First-principles data

ordered Pt2Sn0.5Si0.5 [R-3m] by r2SCAN meta-GGA → volume 17.1 A^3/atom
BaPd2Ga2 [I4/mmm] by r2SCAN meta-GGA → volume 21.7 A^3/atom
C12H12N2O16Yb2 [P-1] by r2SCAN+rVV10 → volume 9.6 A^3/atom; vs measured: volume 9.95 Å³/atom (298 K, diffraction)
Zr-Ti-Cu-In compound ZrTi2CuIn2 [I4/mmm] by MACE-MPA-0 (machine-learned potential) → volume 18.5 A^3/atom
Zr-Mn-Al compound ZrMn2Al10 [Cmcm] by r2SCAN meta-GGA → volume 15.5 A^3/atom
francium manganese fluoride Fr4Mn3F10 [I4/mmm] by r2SCAN+U → volume 18.5 A^3/atom
sodium magnesium plutonium chloride Na2MgPuCl8 [P2/m] by r2SCAN+rVV10 → volume 25.4 A^3/atom
strontium indium germanide Sr2In2Ge3 [C2/m] by r2SCAN meta-GGA → volume 27.6 A^3/atom